DFT results

Formula  Space group  System  observed  Method  Remark  Highest phonon wavenumber at q = 0 (without LO–TO splitting) [cm⁻¹]
In2Zr3Lu  #164  in the unit cell of HfZr3In2  -  HSE  without LO-TO splitting  212
Mn2YSi  #160  -  -  MACE-MPA-0 (machine-learned potential)  without LO-TO splitting  338
rock salt ScS  #225  -2.25% uniaxial deformation along [001], cell otherwise fixed  -  GGA-PBEsol  without LO-TO splitting  375
Y2TeH4  #166  -  -  vdW-DF-cx  without LO-TO splitting  1165
SiO2  Ia-3d  -1.5% biaxial strain in the (111) plane  unstrained SiO2 (rutile (stishovite), P42/mnm): highest zone-centre phonon 967 cm⁻¹ (Raman scattering)  r²SCAN  without LO-TO splitting  1235
Ba2SrB2S6  C2/m  -  -  r²SCAN+rVV10  without LO-TO splitting  844
SrIrF6  Fm-3m  -  -  r²SCAN  has imaginary modes; without LO-TO splitting  661
Sr2CuO2F2  I4/mmm  -  -  r²SCAN  without LO-TO splitting  625
LuHAt2  #194  under 1 GPa  -  rVV10  without LO-TO splitting  846
Al3CoSc3Ge2  #189  +1.5% biaxial strain in (10-10), no Poisson relaxation  -  SevenNet-l3i5 (machine-learned potential)  without LO-TO splitting  362
MgHgZnCdTe4  Cm  -1% biaxial strain in the (010) plane  -  r²SCAN  without LO-TO splitting  258
Cs2KCrBrCl5  I4mm  -  -  SevenNet-l3i5 (machine-learned potential)  without LO-TO splitting  294